DFT results

At the HSE06 level, RbGa(SeO$_4$)$_2$ [P321] shows a computed band-gap energy of 4.80 eV.
At the PBEsol level, Ca$_2$ZnN$_2$ [I4/mmm] (biaxially strained by +1.6% in the (001) plane) shows a computed band-gap energy of 0.76 eV. When unstrained Ca2ZnN2 (crystalline Ca2ZnN2, I4/mmm) is measured, the band gap is 1.6 eV (powder).
According to r2SCAN+D3(BJ), Ga2AlP3 [I-4m2] has a computed band-gap energy of 1.88 eV.
At the HSE06 level, TlBSe$_3$ [Cc] shows a computed band-gap energy of 1.66 eV.
According to HSE06@PBE, Mg$_3$P$_2$ [P-3m1] has a computed band-gap energy of 1.87 eV. When Mg3P2 (Ia-3) is measured, the band gap is 1.6 eV (approximate value).
At the HSE06 level, ZrSiC$_2$ [P3m1] shows a computed band-gap energy of 1.58 eV.
According to PBE, K$_2$BaWO$_5$ [P4/n] has a computed band-gap energy of 3.08 eV.
At the HSE06 level, rhombohedral Cl3 Rb1 Sr1 [R-3, no. 148] shows a computed band-gap energy of 6.64 eV.